{"compound": "tetragonal CuAlGeS4", "space_group": "I-4", "system": "V_{Cu} center", "method": "HSE", "charge-state transition level (0/−) referenced to the VBM [eV]": 0.24, "charge-state transition level (0/−) under the CBM [eV]": 2.73}
{"compound": "tetragonal Er2Ti3Si4", "space_group": "P41212", "method": "r²SCAN", "shear modulus [GPa]": 87.0, "tensile modulus [GPa]": 211, "ν": 0.21, "mass per unit volume [g/cc]": 6.21, "hydrostatic bulk modulus [GPa]": 122, "universal anisotropy index A^U": 0.12}
{"compound": "trigonal Ce2PbAt2", "space_group": "P-3m1", "method": "r2SCAN+rVV10", "n-type DOS effective mass [m₀]": 1.2, "CB effective density of states at 300 K [cm^-3]": 3.3e+19, "splitting between the lowest CB and the next like-spin CB [eV]": 0.00, "hole mass [m₀]": 32, "hole density-of-states effective mass [m₀]": 19, "effective density of states in the valence band at 300 K [cm^-3]": 2e+21}
{"compound": "tetragonal BaS2", "space_group": "I4/mcm", "system": "+1.5% biaxial strain in the (001) plane, other dimensions held", "method": "DD-r2SCANH", "calculated bandgap energy [eV]": 3.00, "measured": "BaS2 (C2/c): band gap 2.72 eV (nanostructure, diffuse reflectance)"}
{"compound": "Cs2AlU3O12", "space_group": "R-3m", "method": "r²SCAN", "optical absorption per unit volume of a small spherical particle in water between 400 and 700 nm [μm²/μm³]": 2.2, "optical absorption per unit volume of a small spherical particle in water between 700 and 1350 nm [μm²/μm³]": 3.1}
{"compound": "tetragonal LaZn2PN4", "space_group": "I-42m", "method": "r²SCAN", "centre of the most intense infrared absorption band [cm-1]": 860, "IIR of the strongest band [km/mol]": 3166, "summed IR intensity ΣI_IR [km/mol]": 9736, "ωLO,max [cm-1]": 954}
{"compound": "monoclinic Al(SeO3)2·2H2O", "space_group": "P21/c", "method": "r2SCAN+rVV10", "E_form [eV per atom]": -1.28}
{"compound": "monoclinic RaCrN3", "space_group": "P21/m", "method": "r²SCAN", "E_form [eV per atom]": -0.69}